DFT results

Calculations on orthorhombic Mg5ZnAl2 (Cmcm) with DFT (r2SCAN) yield a reflectance at 450 nm of 89 %, a reflectance at 550 nm of 89 %, a reflectance at 633 nm of 89 % and a reflectance at 650 nm of 89 %.
With r²SCAN with HSE06 band edges, we obtain for a selenium-on-zinc antisite defect in tetragonal Zn3BeSe4 (I-42m) (site 4d at 0 0.5 0.25) (remark: further charges may be stable) a no. of unpaired electrons for defect charge +2 of 0.00, a no. of unpaired electrons for defect charge +1 of 1, a no. of unpaired electrons for defect charge 0 of 0.00, a no. of unpaired electrons for defect charge -1 of 1 and a no. of unpaired electrons for defect charge -2 of 0.00.
Calculations on K2O2 (Cmce) with DFT (r2SCAN) yield a K-site Vzz of 3.41 ×10²¹ V/m², an asymmetry parameter of the electric field gradient at K of 0.57, an abs(CQ) for K of 4.97 MHz, a highest NQR transition frequency for K of 2.61 MHz, an O-site Vzz of 29.9 ×10²¹ V/m² and an asymmetry parameter of the electric field gradient at O of 0.06.
With hybrid DFT (HSE06), we obtain for a substitutional germanium impurity at the phosphorus site in monoclinic Au3SnP7 (P21/m) (site 2e at 0.26 0.25 0.71) an acceptor level (-/0) above Ev of 0.02 eV and an acceptor level (-/0) below Ec of 0.46 eV.
With r²SCAN+rVV10, we obtain for hexagonal close-packed Ru an isotropic shear modulus of 215 GPa, an isotropic Young's modulus of 536 GPa, a Poisson's ratio (polycrystalline average) of 0.245, a C11 of 630 GPa, a C12 of 207 GPa and a C13 of 193 GPa. When it is measured, the shear modulus is 173 GPa (hcp), the Young's modulus is 414 GPa (static), the Poisson's ratio is 0.251 (hcp), the C11 is 564 GPa (single crystal, 295 K, picosecond acoustics), the C12 is 188 GPa (hexagonal, single crystal, 298 K) and the C13 is 167.3 GPa.
Calculations on Hf2Zn3Al3 (Pmmm) with DFT (PBEsol) yield a volume of 16.0 Å^3/atom.
Calculations on a trigonal Sr3Cr2MoO9(01-11) slab (P-3m1) (top layer Sr3O3, then Cr2MoO6, from the bulk band edges) with hybrid DFT (HSE06) yield a conduction band minimum below the vacuum level of 1.64 eV.
With hybrid DFT (HSE06), we obtain for Sr vacancy in SrY2O4 (Cmcm) (remark: further charges may be stable) a double donor level (+/2+) above Ev of 0.01 eV, a double donor level (+/2+) below Ec of 4.68 eV, a donor level (0/+) above Ev of 1.09 eV, a donor level (0/+) below Ec of 3.61 eV, a transition level (2-/0) above Ev of 1.26 eV and a transition level (2-/0) below Ec of 3.44 eV.
Calculations on orthorhombic Mg5FeRh6 (Immm) with DFT (r2SCAN) yield a minimum Fe–Rh interatomic distance of 2.59 Å and a minimum Mg–Rh interatomic distance of 2.63 Å.
With r²SCANh, we obtain for rock-salt ThN (Fm-3m) a ΔHf of -1.74 eV atom⁻¹. In the lab, it shows a formation enthalpy of -93.5 kcal/mol (single crystal, 298 K).
Calculations on monoclinic Ag2TcCl4F2 (C2/m) with r²SCAN+rVV10 yield a volume of 18.3 Å^3/atom.
Calculations on a neutral zinc vacancy defect in orthorhombic Zn3As2O6 (Pbam) (site 8i at 0.07 0.22 0.28, Zn-rich) with DFT (r2SCAN) yield an energy of formation with atoms fixed at their unrelaxed positions of 6.65 eV and a change in total magnetization of 2 μB.
With DFT (r2SCAN), we obtain for hexagonal NdAuGe (P63mc) a ΔHf of -0.93 eV atom⁻¹.
With DFT (r2SCAN), we obtain for BiZrTaO6 (P-31c) a distance to the convex hull of 77 meV/atom, a crystal binding energy relative to isolated atoms of 6.45 eV atom⁻¹, a D_calc of 7.71 g/cm^3 and a formation energy per atom including spin-orbit coupling of -2.726 eV atom⁻¹.
With DFT (r2SCAN), we obtain for orthorhombic CaLaPdZn2 (Imm2) (-1.2% biaxial strain in the (100) plane) a minimum optical phonon frequency ω_min at the Γ point (imaginary modes negative) of 71.70 cm⁻¹.
Calculations on a 2D sheet of monoclinic HfVSnS6 (Cm) (2 layers) with r²SCAN+D3(BJ) yield an energy of cleavage of 0.36 J m-2.
With DFT (r2SCAN), we obtain for monoclinic BiMgVO5 (P21/c) a minimum V–O interatomic distance of 1.68 Å, a minimum Mg–O interatomic distance of 2.03 Å and a minimum Bi–O interatomic distance of 2.14 Å.
Calculations on Ba3Sc2O6 (I4/mmm) (at 300 K) with DFT (r2SCAN) yield a κL of 4.5 W/m-K, a κ_lat without phonon-isotope scattering of 4.5 W/m-K, a lattice thermal conductivity κL for 100 nm grains of 3.3 W/m-K, a thermal diffusivity of the lattice of 2.1 mm²/s, an isochoric heat capacity per unit volume of 2.10 MJ/(m³ K) and a heat-capacity-weighted anharmonic phonon linewidth as a percentage of frequency of 2.6.
With G₀W₀@HSE06, we obtain for ilmenite-type MnGeO3 (R-3) (start: HSE06) a QP energy gap Eg from HSE06-based G0W0 of 4.72 eV, a smallest same-spin direct gap from G0W0 on top of HSE06 of 4.80 eV, a CBM spin splitting ΔE_CBM (G₀W₀/HSE06) of 0.00 eV and a VBM spin splitting (G0W0, HSE06 starting point) of 0.00 eV.
Calculations on perovskite NdRhO3 with DFT (r2SCAN) yield a minimum Rh–O interatomic distance of 2.04 Å and a minimum Nd–O interatomic distance of 2.32 Å.
Calculations on cubic TiPtSi (F-43m) with hybrid DFT (HSE06) yield an electronic contribution to the dielectric constant of 15.0, a real part of the refractive index of 3.87, a birefringence magnitude of 0.000, a reflectivity below the band gap of 0.347 and an electronic part of the polarisability (αel) of 9.92 Å³ per formula unit.
With r²SCAN+U, we obtain for monoclinic Na2MoReO6 (P21/c) a per-atom electron population of the occupied Mo(4d) states of 3.9, a centre of gravity of the occupied Mo 4d states with respect to the top of the valence band of -3.77 eV, a per-atom electron population of the occupied Re(5d) states of 4.0, a centre of gravity of the occupied Re 5d states with respect to the top of the valence band of -6.37 eV, a per-atom electron population of the occupied O(2p) states of 4.9 and a centre of gravity of the occupied O 2p states with respect to the top of the valence band of -4.43 eV.
Calculations on triclinic BiCrGeO5 (P-1) with r²SCAN+U shifted to the HSE06 gap yield a refractive index in the long-wavelength limit of 2.16, an electronic contribution to the dielectric constant of 4.67, a n(589 nm) of 2.22, an optical anisotropy Δn in the long-wavelength limit of 0.055, a refractive-index anisotropy at 589 nm of 0.059 and an Abbe coefficient of 25.
Calculations on the (001) surface of jimboite (Mn3(BO3)2) (top layer Mn, then 2 O, from the bulk band edges) with hybrid DFT (HSE06) yield a conduction band minimum below the vacuum level of 1.16 eV.
With r²SCAN+SOC, we obtain for holes in rhombohedral CdAl4P4Se (R3m) a Seebeck coefficient (1e+18 cm⁻³ doping, 300 K) of 466 μV/K, a Seebeck coefficient (1e+19 cm⁻³ doping, 300 K) of 270 μV/K, a Seebeck coefficient (1e+20 cm⁻³ doping, 300 K) of 97 μV/K and a Seebeck coefficient (1e+21 cm⁻³ doping, 300 K) of 43 μV/K.
Calculations on La2RuAgIn (P21/m) with DFT (r2SCAN) yield an unscreened free-electron (Drude) plasma energy of 2.65 eV, an unscreened plasma energy (minimum over polarisation directions) of 2.41 eV, a lowest plasmon energy ħω_pl of 11.62 eV, a LSPR quality factor −ε′/ε″ (λ = 633 nm) of 0.10, a total solar absorptance of an opaque surface of 42 % and a luminous transmittance of a 10 nm thick film of 24 %.
Calculations on cubic La4SeS3 (Pm-3m) with r²SCAN+rVV10 yield a dip position in the reflection spectrum of 520 nm and a reflectivity at the bottom of the spectral dip of 17 %.
Calculations on V4Fe3Ru (P4/mmm) with DFT (r2SCAN) yield a CIE 1976 lightness of 77, a CIELAB red-green coordinate a* of 0.00, a CIELAB b* of -2 and a C* (CIELAB color) of 2.
Calculations on rhombohedral Na4CrIr3S8 (R-3m) with hybrid DFT (HSE06) yield a calculated VBM–CBM gap of 2.10 eV.
With DFT (r2SCAN), we obtain for La6CoIn2Ga (R-3) a volume of 29.3 Å^3/atom.
Calculations on monoclinic C14H11KO4 (C2/c) with r²SCAN+rVV10 yield a bulk elastic modulus of 15 GPa.
Calculations on cubic Pb3SiO (Pm-3m) with LAK yield a ΔHf of -0.03 eV atom⁻¹.